In experiments on HfB2 (P6/mmm), the resistivity is 10 μΩ cm. We ran r2SCAN on AlB2-type hafnium diboride (space group P6/mmm) and found that its electron-phonon resistivity at 300 K is 5.0 μΩ-cm. We ran PBEsol on AgAl (space group R-3m) and found that its electron-phonon resistivity at 300 K is 7.1 μΩ-cm. Experiment gives Al (Fm-3m) a resistivity of 2.65 μΩ cm (bulk metal). When aluminum is calculated with PBEsol, the electron-phonon resistivity at 300 K is 2.3 μΩ-cm. When famatinite Cu3SbS4 ([110], [001] shear strain component = +2.25%) is calculated with PBEsol (remark: doubtful), the electron-phonon resistivity at 300 K is 79.5 μΩ-cm. We ran PBEsol on Cd3Ca4H (space group I-4m2) and found that its electron-phonon resistivity at 300 K is 24.7 μΩ-cm. In the lab, Pt (Fm-3m) shows a resistivity of 10.6 μΩ cm (bulk). We ran PBEsol on platinum and found that its electron-phonon resistivity at 300 K is 8.3 μΩ-cm. In experiments on Au (fcc, Fm-3m) at ambient pressure, the resistivity is 2.3 μΩ cm (293 K). We ran PBEsol on gold (P = 8 GPa) and found that its electron-phonon resistivity at 300 K is 1.9 μΩ-cm. Experiment gives NiB (Cmcm) at ambient pressure a resistivity of 50 μΩ cm (298 K). When CrB-type nickel monoboride (P = 3 GPa) is calculated with PBEsol, the electron-phonon resistivity at 300 K is 9.8 μΩ-cm. Experimentally, unstrained ZrC (Fm-3m) has a resistivity of 63.4 μΩ cm (293 K). When rock-salt ZrC (space group Fm-3m) (+1.5% biaxial strain in the (001) plane) is calculated with PBEsol, the electron-phonon resistivity at 300 K is 18.1 μΩ-cm. When SnAu (P63/mmc) is measured, the resistivity is 8 μΩ cm (298 K). When delta-SnAu is calculated with r2SCAN, the electron-phonon resistivity at 300 K is 12.0 μΩ-cm. When Sc2PCl2 (space group P-3m1) is calculated with r2SCAN, the electron-phonon resistivity at 300 K is 27.0 μΩ-cm. We ran r2SCAN on Co2KAs2 (space group I4/mmm) and found that its electron-phonon resistivity at 300 K is 23.1 μΩ-cm. When Be3Pt4 (space group I4/mmm) is calculated with r2SCAN, the electron-phonon resistivity at 300 K is 6.9 μΩ-cm. In experiments on unstrained K (Im-3m), the resistivity is 6.3 μΩ cm (273 K, ideal part, residual resistivity excluded). When bcc potassium ([110] axis strained by +2%, remaining dimensions unchanged) is calculated with PBEsol, the electron-phonon resistivity at 300 K is 6.6 μΩ-cm. Experiment gives Mo (Im-3m) a resistivity of 5.2 μΩ cm (bulk). We ran PBEsol on molybdenum (remark: doubtful) and found that its electron-phonon resistivity at 300 K is 5.3 μΩ-cm. Experimentally, TiAl (phase not stated) at ambient pressure has a resistivity of 48.5 μΩ cm (fused sample). When gamma-titanium aluminide (P = 4 GPa) is calculated with r2SCAN, the electron-phonon resistivity at 300 K is 15.9 μΩ-cm. Experiment gives unstrained Pd (fcc, Fm-3m) a resistivity of 10.8 μΩ cm (273 K). We ran PBEsol on palladium ((001) biaxial strain, ε∥ = -3%, ε⊥ = 0) and found that its electron-phonon resistivity at 300 K is 6.4 μΩ-cm. Experimentally, YZn (Pm-3m) has a resistivity of 30 μΩ cm (β' (ordered beta-brass type), single crystal, 298 K, approximate value). When B2 YZn (space group Pm-3m) is calculated with r2SCAN, the electron-phonon resistivity at 300 K is 40.1 μΩ-cm. We ran PBEsol on ZrHfCO (space group P4/mmm) and found that its electron-phonon resistivity at 300 K is 20.5 μΩ-cm. When CsCl-type AlIr ((001) biaxial strain, ε∥ = -1.5%, ε⊥ = 0) is calculated with PBEsol (remark: doubtful), the electron-phonon resistivity at 300 K is 3.5 μΩ-cm. We ran r2SCAN on WAl5 (space group R-3c) and found that its electron-phonon resistivity at 300 K is 18.6 μΩ-cm. As measured, unstrained TaC (cubic (A1), Fm-3m) has a resistivity of 25 μΩ cm. We ran r2SCAN on B1 tantalum carbide (uniaxial strain ε = +2.4% along [001]) and found that its electron-phonon resistivity at 300 K is 24.1 μΩ-cm. We ran r2SCAN on Mo2NbTa (space group Fm-3m) and found that its electron-phonon resistivity at 300 K is 4.6 μΩ-cm. In the lab, unstrained MgB2 (P6/mmm) shows a resistivity of 9.6 μΩ cm (polycrystal, 300 K). When AlB2-type magnesium diboride (uniaxial strain ε = -0.8% along [0001]) is calculated with r2SCAN, the electron-phonon resistivity at 300 K is 6.2 μΩ-cm.